{"compound": "As2Ba2O9Te", "space_group": "P-1, No. 2", "method": "r2SCAN meta-GGA", "ε∞": 3.26, "ε_ionic": 8.89, "RI": 1.80, "optical birefringence": 0.128, "electronic zero-frequency reflectivity R(0)": 0.082, "electronic contribution to the polarizability [Å³ per formula unit]": 23.7}
{"compound": "cubic perovskite KO3Ta", "method": "r2SCAN meta-GGA", "remark": "has imaginary modes; without LO-TO splitting", "ω_max(Γ) [1/cm]": 531, "experiment": "highest zone-centre phonon = 543 cm⁻¹ (powder, 300 K, infrared reflectivity)"}
{"compound": "GeSb2Te4", "space_group": "Pbam", "method": "HSE06 hybrid DFT", "calculated largest gap near EF [eV]": 0.337, "calculated energy gap between occupied and unoccupied states [eV]": 0.337}
{"compound": "CoRh5Y6", "space_group": "Cmmm, No. 65", "method": "r2SCAN meta-GGA", "remark": "metallic, and in good metals electrons carry most of the heat", "ratio of bulk modulus to shear modulus": 2.52, "vl [km s⁻¹]": 4.63, "speed of sound (transverse waves) [km s⁻¹]": 2.36, "mean sound velocity vm [km s⁻¹]": 2.64, "T_Debye [K]": 291, "minimum lattice contribution to the thermal conductivity [W/mK]": 0.71}
{"compound": "Br8Tl6V", "space_group": "Fm-3m, No. 225", "method": "HSE06 hybrid DFT", "calculated band gap Eg [eV]": 2.34}
{"compound": "K8NbPbAs5", "space_group": "C2/c", "method": "r²SCAN+rVV10", "calculated band gap Eg [eV]": 1.49}
{"compound": "F5RhZn", "space_group": "C2/c, No. 15", "system": "Zn_i defect", "method": "r²SCAN with HSE06 band edges", "remark": "further charges may be stable", "zero-phonon line (ZPL) for hole capture at q = +1 [eV]": 1.90, "reorganization energy for hole capture by the q = +1 defect [eV]": 0.80, "average phonon energy for hole capture in charge state +1 [meV]": 45, "lower bound on the HR factor for hole capture at charge +1": 17.8, "ΔEb (classical, nonradiative hole capture, q = +1) [eV]": 0.37, "emission maximum assuming radiative hole capture by a center of charge +1 [eV]": 1.10}
{"compound": "Ba2O6OsSr", "space_group": "I4/m, No. 87", "method": "r2SCAN meta-GGA", "E_f [eV per atom]": -2.45}
{"compound": "Fe3PtZr8", "space_group": "C222, No. 21", "system": "applied [001]–[010] shear of +2.4%", "method": "r2SCAN meta-GGA", "D(E) averaged from about 0.4 eV below to about 0.4 eV above EF [states/eV per atom]": 0.967, "E(ε) − E(0) [meV/atom]": 0.501, "shear stress σs [GPa]": 0.338}
{"compound": "BaCdF4", "space_group": "Cmc2_1, No. 36", "method": "r²SCAN shifted to the HSE06 gap", "refractive index at 589 nm for light polarized along a": 1.54, "refractive index along the b axis at 589 nm": 1.53, "refractive index n in the crystallographic c direction at λ = 589 nm": 1.53}
{"compound": "Mg5Y", "space_group": "P-62m, No. 189", "method": "r2SCAN meta-GGA", "absorption cross section per unit volume of a small sphere in water from 400 to 700 nm [μm²/μm³]": 13, "absorption cross section per unit volume of a small sphere in water from 700 to 1350 nm [μm²/μm³]": 3.7}
{"compound": "Ba2Cu2HfSe5", "space_group": "C2/m", "method": "r²SCAN+rVV10", "effective hole mass parallel to b [m_0]": 0.35, "effective hole mass 17° away from the [10−1] direction [m_0]": 1.0, "effective hole mass 7° away from the [101] direction [m_0]": 1.2}